Simulation summary

- Ti8VGe2 in C2/m, #12: DFT (r2SCAN) bulk resistivity times mean free path along the axis where the product is largest 42.7 ×10⁻¹⁶ Ω m²
- Ge0.3333O0.6667 glass, Re replacing Ge, site-averaged: hybrid DFT (HSE06) (remark: this method failed its lab check; a learned potential made the glass) effective U for charge state +1 1.56 eV, effective U for charge state 0 0.66 eV
- ordered Ba0.75Ca0.25Zn in P4/mmm, #123: DFT (r2SCAN) imaginary part of the interband dielectric function at 3 eV 4.0, imaginary part of the interband dielectric function at 5 eV 2.9
- HfPdPtGa in F-43m, #216: DFT (r2SCAN) L* value 69, a* value 3, CIELAB yellow-blue coordinate b* 0.00, metric chroma C*ab 3
- CaIr2GaP in P4/nmm, #129: DFT (r2SCAN) 450 nm reflectance 49 %, 550 nm reflectance 46 %, 633 nm reflectance 51 %, 650 nm reflectance 52 %
- C10HgMn2O10 in P-1: r2SCAN+rVV10 average volume per atom 14.7 Å³ per atom; vs experiment: volume 16.19 Å³/atom (diffraction)
- inverse Heusler Fe2CoGe: DFT (r2SCAN) NN Fe–Co separation 2.46 angstrom, shortest Fe–Fe distance 2.46 angstrom, NN Fe–Ge separation 2.46 angstrom
- Si(001)/Cr3Si interface: r2SCAN with HSE06 band edges (remark: this method failed its lab check) n-type Schottky barrier 0.55 eV, p-type Schottky barrier 0.57 eV
- Mg5IrAg4 in P4/mmm, #123: DFT (r2SCAN) Bader partial charge averaged over Mg sites 1.57 e, Bader partial charge averaged over Ir sites -2.14 e, Bader partial charge averaged over Ag sites -1.43 e
- Ag2B2SeS3 in C2: r2SCAN with HSE06 band edges p-type pinning energy E_pin(p) − E_VBM -0.05 eV, n-type doping limit (E_CBM − EF) 1.75 eV
- LaY2Fe9 in R-3m, #166: DFT (r2SCAN) mass per unit volume 7.01 g/cm^3
- Ba6Zn2Ga in Fmmm, #69: r2SCAN+rVV10 elastic stiffness C44 6.7 GPa, elastic stiffness C55 13.3 GPa, elastic stiffness C66 6.8 GPa